We ran DFT-HSE06 on Ca(H2PO2)2 in C2/c and found that its calculated smallest valence-to-conduction band separation at the same k-point is 7.18 eV and its calculated band gap in the presence of spin-orbit coupling is 7.13 eV. When MnCa4O5 in R-3m, no. 166 is calculated with DFT-r2SCAN, the shear modulus G is 70 GPa and the Young modulus is 177 GPa. When CuRuNi2 in P4/mmm, no. 123 is calculated with DFT-r2SCAN, the main component V_zz of the EFG tensor at Ni is -0.68 ×10²¹ V/m², the asymmetry parameter η of the Ni EFG tensor is 0.00, the magnitude of the Ni quadrupole coupling constant is 2.66 MHz, the position of the highest-frequency peak in the nickel NQR spectrum is 1.33 MHz, the main component V_zz of the EFG tensor at Ru is -1.30 ×10²¹ V/m² and the asymmetry parameter η of the Ru EFG tensor is 0.00. When K2Ti2O5 in C2/m is calculated with WC, the calculated minimum direct band gap is 3.354 eV. We ran DFT-r2SCAN on Sc2CuAsS2 in I-4m2, no. 119 and found that its V/N is 23.1 Å³/atom. We ran DFT-r2SCAN on PdIrRh in P-3m1, no. 164 and found that its elastic stiffness C11 is 492 GPa, its elastic stiffness C12 is 191 GPa, its elastic stiffness C13 is 152 GPa, its elastic stiffness C33 is 455 GPa, its elastic stiffness C44 is 90.8 GPa and its elastic stiffness C14 is 27.3 GPa. We ran DFT-PBEsol on Cu6CoPt in P4/mmm, no. 123 (+2.4% (001) biaxial strain) and found that its DOS within ~0.2 eV of E_F is 0.764 states/eV per atom, its spin polarisation in the vicinity of the Fermi level is -57.15 %, its maximum atom-resolved spin moment is 1.405 μ_B, its strain energy is 4.438 meV per atom and its average of the two in-plane principal stresses (tension taken as positive) is 2.313 GPa. We ran DFT-r2SCAN on Rh3MgLa2P4 in P-4m2, no. 115 and found that its P 3p orbital occupancy per atom is 3.7 and its normalized first moment of the occupied P 3p projected density of states about E_F is -4.05 eV. When monoclinic SiAs is calculated with DFT (LDA), the calculated electronic band gap is 0.56 eV. When it is measured, the band gap is 1.45 eV (powder, diffuse reflectance). When Rb2GeOTeSe in C2/m, no. 12 is calculated with r2SCAN+rVV10, the V/N is 32.2 Å³/atom. When NbScMg2N4 in P2/m, no. 10 is calculated with DFT-r2SCAN, the elastic stiffness C11 is 377 GPa, the elastic stiffness C12 is 89.6 GPa, the elastic stiffness C13 is 81.8 GPa, the elastic stiffness C22 is 461 GPa, the elastic stiffness C23 is 78.0 GPa and the elastic stiffness C33 is 455 GPa. We ran DFT-r2SCAN on the (321) surface of YNi4Cu8 in I4/mmm (no spin) and found that its surface energy is 1.86 J/m². When Li2Sn(OH)6·2H2O in P2_1/c, no. 14 (T = 300 K) is calculated with r2SCAN+rVV10, the 50% quantile of the κ_L-weighted phonon frequency distribution is 61 cm⁻¹ and the 90% quantile of the κ_L-weighted phonon frequency distribution is 157 cm⁻¹. When Ba2NF in R-3m is calculated with DFT-r2SCAN, the energy above hull (E_hull) is 0.0 meV per atom, the E_coh is 4.40 eV/atom and the density ρ is 5.57 g/cm^3. We ran r2SCAN + spin-orbit coupling on p-type carriers in OsMg2H6 in Fm-3m, no. 225 (remark: The holes are so heavy that they may hop rather than move in bands, which the calculation assumes) and found that its peak τ-scaled power factor σS²/τ at 300 K is 22 ×10¹⁰ W/(m K² s), its peak τ-scaled power factor σS²/τ at 600 K is 34 ×10¹⁰ W/(m K² s) and its peak τ-scaled power factor σS²/τ at 900 K is 38 ×10¹⁰ W/(m K² s). We ran DFT-r2SCAN on Nb5Sc in Cmmm, no. 65 and found that its average Bader volume per Sc atom is 11.6 Å3 and its average Bader volume per Nb atom is 20.2 Å3.